DFT results

Ti2WMoC4 (11-20) surface (#160), 7.6 Å thin film by DFT-r2SCAN => mean nearest-neighbour (NN) spacing 2.027 Å, separation of the film's two opposite outermost atomic planes 6.386 Å, closest atom–atom distance 1.848 Å
YRh5InAs2 (#123) by DFT-r2SCAN => imaginary part of the interband dielectric function at 0.5 eV 59, imaginary part of the interband dielectric function at 0.75 eV 28, imaginary part of the interband dielectric function at 1 eV 41, imaginary part of the interband dielectric function at 1.25 eV 50, imaginary part of the interband dielectric function at 1.5 eV 42, imaginary part of the interband dielectric function at 2 eV 25
a-(SiO2)0.844(Al2O3)0.087(Na2O)0.069 by r²SCAN+rVV10 (remark: a learned potential made the glass; the cells have voids) => average Z*(Al) 2.60 e, average Z*(Na) 1.10 e, average Z*(O) -1.60 e, average Z*(Si) 3.11 e
BaBiO2(NO3) (#8), p-type carriers by HSE06 with spin–orbit coupling => thermopower at room temperature for a doping level of 1e+18 cm⁻³ 608 uV/K, thermopower at room temperature for a doping level of 1e+19 cm⁻³ 411 uV/K, thermopower at room temperature for a doping level of 1e+20 cm⁻³ 220 uV/K, thermopower at room temperature for a doping level of 1e+21 cm⁻³ 73 uV/K
CaZn2As2 (P-3m1) by DFT-r2SCAN => K0 65 GPa
SrV2O5 (#59) by r²SCAN+U with independent particles and r²SCAN+U's gap => variation of the optical absorption onset with polarisation 0.46 eV, IPA optical dielectric constant 4.54, α(589 nm) 1.58 per μm, maximum theoretical power conversion efficiency (PCE) of a solar absorber layer 30 nm thick 4.5 %
Bi2O2Se(103) on AgAlS2(101) by r²SCAN+rVV10 => work of separation per unit area 0.930 J/m², smallest cross-interface atomic separation 1.75 Å, potential step due to the interface dipole -1.81 eV
YbCuSi (#194) by DFT-r2SCAN => net magnetic moment μ 0.00 Bohr magnetons per atom
C6H11NS5 (#1) by r²SCAN+D3(BJ) => Voigt–Reuss–Hill shear modulus 5.27 GPa, E_VRH 13.64 GPa, Poisson's ratio νH in the Hill approximation 0.293
Te(10-10)/InP(100) by r²SCAN+rVV10 with HSE06 band edges => valence band offset Ev(Te) − Ev(InP) 1.29 eV, conduction band offset Ec(Te) − Ec(InP) 0.32 eV
VNi2Rh6 (#12) by DFT-r2SCAN => average Bader charge of V 1.27 e, average Bader charge of Ni 0.08 e, average Bader charge of Rh -0.24 e
Zr3Rh2Si4 (C2/m) by DFT-r2SCAN => main component Vzz of the EFG tensor at Rh 4.74 ×10²¹ V/m², EFG asymmetry parameter η at the Rh site 0.67
rock-salt lead monotelluride (#225) by AMSET without the carriers' screening of phonons (r²SCAN's bands fitted to HSE06's, with spin-orbit coupling) => μh (AMSET, 300 K) 854 cm2/V·s, p-type PF_max (AMSET, 300 K) 45.3 μW/(cm K²), S (AMSET, p = 10¹⁹ cm⁻³, T = 300 K) 124 uV/K, peak p-type ZT at room temperature with an assumed lattice thermal conductivity 0.36, second-best-axis μp at room temperature computed with AMSET 854 cm2/V·s, Fröhlich scattering rate for holes in the pristine material at room temperature 32.0 per ps; vs observed: hole mobility 750 cm²/(V s) (fcc, 300 K)
zinc-blende gallium monoarsenide (#216) by DFT-r2SCAN => r2SCAN λep at 0.1 e⁻/atom doping 0.68, r2SCAN logarithmically averaged phonon energy ħω_log with 0.1 added electrons per atom 9.4 meV, Tc (anisotropic, r2SCAN, 0.1 e⁻/atom doping) 3.1 K, SC transition temperature (r2SCAN, electron-doped, 0.1 e⁻/atom) 3.0 K
Sc3PdGaAl2Ge2 (Amm2) by DFT-r2SCAN => minimum Pd–Al interatomic distance 2.57 Å, minimum Al–Ge interatomic distance 2.58 Å, minimum Ga–Ge interatomic distance 2.62 Å, minimum Sc–Pd interatomic distance 2.79 Å
lithium metagallate (#141) by DFT (LDA) => theoretical energy gap 3.31 eV; vs observed: LiGaO2 (Pna21): band gap 5.6 eV (powder, optical band gap)